DFT results

## Mn3Si [Fm-3m]
r²SCAN results
energy above hull: 80 meV/atom
cohesive energy: 3.79 eV/atom
states at Fermi level: 0.52 per eV per atom
unenhanced Sommerfeld coefficient: 4.92 mJ/(mol K²)
density: 7.12 g/cm³
expt.: Sommerfeld coefficient 68.8 mJ/(mol K²) (roughly, at low temperatures, from the heat capacity, on a polycrystal), density 6.6 g/cm³ (cubic)

## AgGa2Sn2 [P4/mbm]
r²SCAN results
energy above hull: 192 meV/atom
cohesive energy: 2.83 eV/atom
states at Fermi level: 0.41 per eV per atom
unenhanced Sommerfeld coefficient: 4.80 mJ/(mol K²)
density: 7.39 g/cm³
formation energy with spin-orbit coupling: 0.191 eV/atom

## Sc2Hf2Co3 [R-3m]
r²SCAN results
energy above hull: 152 meV/atom
cohesive energy: 5.18 eV/atom
states at Fermi level: 0.46 per eV per atom
unenhanced Sommerfeld coefficient: 7.63 mJ/(mol K²)
density: 8.63 g/cm³
formation energy with spin-orbit coupling: -0.194 eV/atom

## Ag₂SiF₆ (silver fluorosilicate) [C2/m, No. 12]
r²SCAN results
vibrational entropy (50 K): 47.7 J/(mol K)
vibrational entropy (100 K): 104.4 J/(mol K)
vibrational entropy (200 K): 189.9 J/(mol K)
vibrational entropy (298 K): 255.6 J/(mol K)
vibrational entropy (600 K): 393.3 J/(mol K)
vibrational entropy (1000 K): 504.0 J/(mol K)

## Y6InAl2 [Immm]
r²SCAN results
energy above hull: 11 meV/atom
cohesive energy: 4.20 eV/atom
states at Fermi level: 0.58 per eV per atom
unenhanced Sommerfeld coefficient: 12.33 mJ/(mol K²)
density: 4.54 g/cm³

## Cu₃Sn with 3/30 substitution of Cu atoms by Ag and 5/10 substitution of Sn atoms by Ga
r²SCAN results
volume change on forming from the elements: -8.64 %
heat of formation: -0.0183 eV/atom
energy above competing phases: 0.0424 eV/atom

## tetragonal yttrium disilicide (YSi2)
PBEsol, harmonic results
ratio of the lowest phonon gap's upper edge to its lower (1 if there is no gap) by PBEsol: 1
zero-point energy by PBEsol: 40.8 meV per atom
vibrational entropy at 298 K by PBEsol: 85.8 J/(mol K)

## HfZrGe₂ [Pmc2₁, No. 26]
r²SCAN results
energy above hull: 15 meV/atom
cohesive energy: 5.73 eV/atom
states at Fermi level: 0.17 per eV per atom
unenhanced Sommerfeld coefficient: 1.56 mJ/(mol K²)
density: 9.33 g/cm³
formation energy with spin-orbit coupling: -0.783 eV/atom